DFT results

Crystal	Symmetry	System	Theory	Remark	Total magnetic moment per atom [μB per atom]	experiment
CaCu₂TiO₄	#13	-	hybrid DFT (HSE06)	-	0.00	-
Zr₄Co₂AsP	#6	-	DFT (r2SCAN)	-	0.00	-
Fe₂MnAl	#71	-	DFT (r2SCAN)	-	0.00	Fe2MnAl (Fm-3m): saturation moment per atom 0.33 μB (spontaneous magnetisation)
NiAuIn₂	#225	-	r²SCAN+rVV10	-	0.00	-
EuFCl	#129	-1% uniaxial deformation along [001]	r²SCANh	-	2.33	-
Sc₆Se₂S	#14	-	DFT (r2SCAN)	-	0.00	-
CrPt₂Ni	#119	-	DFT (r2SCAN)	-	0.16	-
LaCo	#194	-	PBEsol+SOC	doubtful	0.26	-
TlNb6Te8	P-3	-	r²SCAN+rVV10	-	0.00	-
K₂NbRuO₆	#123	-	DFT (r2SCAN)	-	0.28	-
La3CoIn3Sn2	P-62m	-	DFT (r2SCAN)	-	0.00	-
Cu₃PSe₃S	#8	-	DFT (r2SCAN)	-	0.00	-
LiMnOs₃	#19	-	DFT (r2SCAN)	-	0.00	-
Ti₅C₄N	#166	-	DFT (r2SCAN)	-	0.00	-
Zr₂TaC₃	#71	-	DFT (r2SCAN)	-	0.00	-
V₃AlB₄	#47	-	DFT (r2SCAN)	-	0.14	-
Mo₃FeNi₂C	#227	-	DFT (r2SCAN)	-	0.51	-
Fe₂Ir₂Pd₃	#160	-	DFT (r2SCAN)	-	1.08	-
Mg₂Co₁₂As₇	#174	-	DFT (r2SCAN)	-	0.37	-
LiAg3Ir2O6	C2/m	-	DFT (r2SCAN)	-	0.17	-
Ac₄Fe₄NiGe₇	#8	-	DFT (r2SCAN)	the magnetic order is undecided	0.66	-
EuMo6Se8	R-3	-	DFT (r2SCAN)	-	0.00	-
YPt2Zn4	P42/mnm	-	DFT (r2SCAN)	-	0.00	-
SrFe₂O₄	#14	-	r²SCAN+U	-	0.00	-